Calculated properties

With SevenNet-l3i5 (machine-learned potential), we obtain for rhombohedral C1 N1 Zr3 in R-3 an atomic volume of 15.4 Å^3/atom.
In experiments on Lu5 Si3 (P63/mcm), the volume is 22.35 Å³/atom (diffraction). With rVV10, we obtain for hexagonal Lu5 Si3 in P63/mcm an atomic volume of 22.6 Å^3/atom.
Calculations on tetragonal Ge2 Pt7 V1 in I4/mmm with DFT-PBEsol yield an atomic volume of 15.7 Å^3/atom.
With DFT-r2SCAN, we obtain for cubic Cd2 Sc1 Zn1 in Fm-3m an atomic volume of 19.1 Å^3/atom.
In the lab, GeSe (Pnma) shows a volume of 22.91 Å³/atom (diffraction). With DFT (LDA), we obtain for orthorhombic GeSe (germanium(II) selenide) in Pmmn (remark: doubtful) an atomic volume of 21.9 Å^3/atom.
In the lab, B6 Br1 K3 O10 (R3m) shows a volume of 13.08 Å³/atom (293 K, diffraction). With DFT-r2SCAN, we obtain for rhombohedral B6 Br1 K3 O10 in R3m an atomic volume of 13.1 Å^3/atom.
Calculations on tetragonal Ag1 Al1 Au1 Ga1 Te4 in I-4 with r2SCAN+rVV10 yield an atomic volume of 29.9 Å^3/atom.
With r2SCAN+U, we obtain for monoclinic Al1 Au2 Ni1 O6 in C2/c an atomic volume of 11.0 Å^3/atom.